| formula | symmetry | case | measured | theory | remark | atomic volume [Å3/atom] |
|---|---|---|---|---|---|---|
| Ba2HfO2S2 | I4/mmm, no. 139 | - | - | r2SCAN | - | 21.0 |
| Cu2HgSnS4 | I-42m | - | - | r2SCANh | - | 21.3 |
| C8H6Te2 | P21/c, no. 14 | 0.5 GPa | - | rVV10 | - | 12.9 |
| Ti3Zn2Ga | P4/mmm | - | - | r2SCAN | - | 15.4 |
| rock-salt LaN | - | treated as non-magnetic | LaN (Fm-3m): volume 18.62 Å³/atom (diffraction) | r2SCAN | - | 18.7 |
| In3VO7 | P21/c, no. 14 | - | - | r2SCAN+U | - | 12.7 |
| K2TlTaSe4 | I-42m, no. 121 | - | - | r2SCAN+D3(BJ)-ATM | - | 31.3 |
| C13H15ClO7 | P1, no. 1 | - | volume 9.43 Å³/atom (293 K, diffraction) | r2SCAN+rVV10 | - | 8.9 |
| Fr4OBr2 | I4/mmm, no. 139 | - | - | r2SCAN+rVV10 | - | 44.5 |
| RuPt4 | I4/m, no. 87 | - | - | r2SCAN | - | 14.9 |
| LiLaW2O8 | P-1, no. 2 | - | - | HSE06 | - | 13.4 |
| BaSrLa2Pt8 | Immm, no. 71 | - | - | PET-MAD-S 1.6 (machine-learned potential) | - | 24.1 |
| half-Heusler LiCdAs | F-43m | - | - | r2SCAN | - | 20.6 |
| C6H9N3S2 | P21 | -2.4% biaxial strain in the (001) plane | - | r2SCAN+D3(BJ)-ATM | - | 11.2 |
| Mn3Co | Pm-3m | - | - | GAM | doubtful: a missing or small moment may come from starting with too little spin, or none | 10.4 |
| SrPdSb | P-6m2 | +2% uniaxial strain along [1-100] | - | rev-vdW-DF2 | - | 27.4 |
| GeHf3C3Sn | Amm2 | - | - | r2SCAN | - | 18.5 |
| HfSi | Cmcm, no. 63 | - | HfSi (Pnma): volume 16.97 Å³/atom (diffraction) | PBEsol | - | 16.6 |
| Ni2AgSn6 | C2/m, no. 12 | - | - | PBEsol | - | 20.9 |
| Ca2CuO3 | Immm, no. 71 | - | volume 12.56 Å³/atom (diffraction) | LDA | - | 11.8 |
| Al5P3Se3 | Pmm2, no. 25 | - | - | r2SCAN+rVV10 | - | 22.3 |
| Ga5Al2P3Sb4 | R3m, no. 160 | 4.5 GPa | - | PBEsol | - | 23.4 |
| ordered Lu2Te0.5S2.5 | Pm, no. 6 | - | - | PET-MAD-S 1.6 (machine-learned potential) | - | 25.2 |
| nickelphosphide (Ni3P) | - | - | volume 10.98 Å³/atom (diffraction) | r2SCAN | - | 10.6 |